Calculations on CuNiBa (No. 187) with PET-OMat-S (machine-learned potential) (remark: without LO-TO splitting) yield a highest Γ-point phonon frequency of 191 cm-1.
Calculations on orthorhombic TiSi (001) on a hexagonal Co (0001) substrate with r2SCAN+rVV10 yield a work of interfacial separation of 3.43 J/m², a shortest interatomic distance across the interface of 2.23 Å and a ΔΦ (TiSi relative to Co) of -1.11 eV.
Calculations on C5H9LuN2O8 (No. 20) with r2SCAN+rVV10 yield a number of electrons in occupied 4f states per Lu atom of 14, an occupied Lu 4f band centre relative to the VBM of -1.51 eV, a number of electrons in occupied 2p states per C atom of 2.0, an occupied C 2p band centre relative to the VBM of -5.60 eV, a number of electrons in occupied 2p states per O atom of 4.7 and an occupied O 2p band centre relative to the VBM of -2.71 eV.
Calculations on Sn2Pt4Ca (No. 136) with r²SCAN yield a C_abs/V of a small sphere in water (400–700 nm) of 18 μm²/μm³ and a C_abs/V of a small sphere in water (700–1350 nm) of 5.2 μm²/μm³.
Calculations on CuGeSiP3 (001) (No. 8) (terminated by a half-occupied layer of Cu, with P beneath) with r²SCAN yield a workfunction of 4.66 eV.
Calculations on CaSrSi4O10 (No. 1) with MACE-MPA-0 (machine-learned potential) (remark: doubtful) yield a bulk modulus of 167 GPa.
Calculations on InZrRuO6 (P312) with r2SCAN+U yield a mass density of 6.21 g/cm^3 and an energy above the lowest-energy combination of other phases of 99 meV atom⁻¹.
Calculations on PtSiBi (No. 166) with r2SCAN+rVV10 yield a number of electrons in occupied 5d states per Pt atom of 8.9, an E_F-referenced center of mass of the occupied Pt 5d partial DOS of -4.65 eV, a number of electrons in occupied 3p states per Si atom of 2.6, an E_F-referenced center of mass of the occupied Si 3p partial DOS of -4.60 eV, a number of electrons in occupied 6s states per Bi atom of 1.9 and an E_F-referenced center of mass of the occupied Bi 6s partial DOS of -10.89 eV.
Calculations on hole carriers in Sn2BaIF5 (No. 51) with HSE06 + spin-orbit coupling yield a S (300 K, doping 1e+18 cm⁻³) of 521 μV K⁻¹, a S (300 K, doping 1e+19 cm⁻³) of 323 μV K⁻¹ and a S (300 K, doping 1e+20 cm⁻³) of 131 μV K⁻¹.
With TASK, we obtain for GeSSe (I212121) a theoretical minimum direct band gap of 2.819 eV.
Calculations on Al2Zn4AgLiO8 (No. 4) with HSE06 yield a theoretical band gap with SOC of 2.73 eV.
With r²SCAN, we obtain for Ca2Au8Zn3Ga (C222) a g(E_F) of 0.33 per eV per atom.
Calculations on NbAmCu2Ra2O8 (No. 123) with r2SCAN+U yield a heat of formation of -2.54 eV/atom.
With r²SCAN, we obtain for YScO3 (Imma) an a-axis electron effective mass of 0.65 m_0, a conduction-band effective mass along c of 0.88 m_0 and an electron effective mass along b of 0.96 m_0.
With r2SCAN + spin-orbit coupling, we obtain for Ge3Te2Se (No. 59) (remark: The undoped crystal's own electrons and holes change the coefficient by 10 μV/K or more up to 10¹⁹ per cm³ at 600 K and up to 10²⁰ at 900 K, and the second set's often at heavier doping and lower temperature too. Those values hang on the gap, and on giving electrons and holes the same relaxation time. r2SCAN usually makes a gap too narrow. HSE06 gives these bands a gap of 0.44 eV) an intrinsic σ/τ at 300 K of 0.035 ×10¹⁸ per Ω m s, an intrinsic σ/τ at 600 K of 1.2 ×10¹⁸ per Ω m s and an intrinsic σ/τ at 900 K of 5.5 ×10¹⁸ per Ω m s.
With r²SCAN, we obtain for Cu2Si (Immm) a C_abs/V of a small sphere in water (400–700 nm) of 15 μm²/μm³ and a C_abs/V of a small sphere in water (700–1350 nm) of 3.2 μm²/μm³.
Calculations on Ga4C3 (No. 166) ((0001) plane strained biaxially by -0.8%) with PET-OMat-S (machine-learned potential) yield an E_strained − E_unstrained of 1.845 meV atom⁻¹ and a ⟨σ_∥⟩ (tension positive) of -2.957 GPa.
With r2SCAN+rVV10, we obtain for orthorhombic HfTe5 (021) on a rhombohedral InF3 (01-12) substrate (remark: this method failed a lab check: work of separation) a work of interfacial separation of 0.30 J/m².
With r²SCAN, we obtain for ZnAu4Ac2Si3 (No. 115) a C_abs/V of a small sphere in water (400–700 nm) of 17 μm²/μm³ and a C_abs/V of a small sphere in water (700–1350 nm) of 7.9 μm²/μm³.
Calculations on ZnSnS2O8 (No. 148) with r²SCAN yield an E above hull of 65 meV atom⁻¹, a cohesive energy per atom of 4.26 eV/atom, a mass density of 4.42 g/cm^3 and a formation energy per atom including spin-orbit coupling of -1.471 eV/atom.
With r²SCAN, we obtain for VPaCeO6 (No. 163) a cerium site moment of 0.76 μB and a vanadium site moment of 0.93 μB.
Calculations on tetradymite-type Bi2Te2Se (No. 166) with r2SCAN+rVV10 (remark: without LO-TO splitting) yield a highest Γ-point phonon frequency of 155 cm-1. When it is measured, the highest zone-centre phonon is 154.7 cm⁻¹ (4 K, Raman scattering).
With LAK, we obtain for TiW2O6 (No. 187) (remark: doubtful: it includes the strain energy of another functional's geometry) a heat of formation of -2.27 eV/atom.
With PBEsol, we obtain for VAg3 (Pm-3m) a heat of formation of 0.35 eV/atom.
Calculations on the (10-1) face of TeO2 (tellurium dioxide) (No. 2) (O-terminated, with Te beneath) with r2SCAN+rVV10 yield a perpendicular relaxation of the outermost oxygen atoms away from the slab's central plane of 0.00 Å.
Calculations on C3H5N4NaO6 (No. 14) with r2SCAN+rVV10 yield a linear pressure coefficient of E_g of -209 meV/GPa, a theoretical volumetric deformation potential of the energy gap of 4.16 eV, a theoretical V(∂E_g^dir/∂V) of 4.80 eV and a bulk modulus B of 20.0 GPa.
Calculations on CuSeO4 (C2/c) with r2SCAN+U yield a mean local plus induced spin moment per Cu atom of 1 μB.
Calculations on 1T-niobium ditelluride (uniaxial [11-20] strain of -2.4%, laterally clamped) with PBEsol+D3(BJ)-ATM yield a density of states N(E) averaged over approximately E_F ± 0.2 eV of 0.628 states/eV per atom, a ⟨v_F⟩ of 4.928 10⁵ m/s, an E_strained − E_unstrained of 6.021 meV atom⁻¹ and a uniaxial stress (tension positive) of -3.572 GPa.
Calculations on MoTe2 monolayer contacted by NiSi2 (111) with r2SCAN+rVV10 with HSE06 band edges (remark: this method failed a lab check: a barrier's change between two contacts, against spectra) yield a barrier height Φ_Bn of 0.581 eV and a barrier height Φ_Bp of 0.795 eV.
With r²SCAN, we obtain for HfTaIr6 (P4/mmm) an Ir–Ir nearest-neighbor distance of 2.72 Å, a nearest-neighbour Ta–Ir distance of 2.75 Å and a nearest-neighbour Hf–Ir distance of 2.77 Å.
Calculations on Al4MnZnSe8 (No. 5) (evaluated at temperature T = 300 K) with r²SCAN yield a κ_L along a of 6.4 W/(m·K), a b-direction phonon thermal conductivity k_ph of 8.0 W/(m·K) and a lattice part of the thermal conductivity along c of 6.2 W/(m·K).
Calculations on PmNd2Li3Se6 (No. 12) with r²SCAN yield a number of electrons in occupied 5d states per Nd atom of 1.8, a number of electrons in occupied 5d states per Pm atom of 1.8, a number of electrons in occupied 4p states per Se atom of 4.8 and an occupied Se 4p band centre relative to the VBM of -1.76 eV.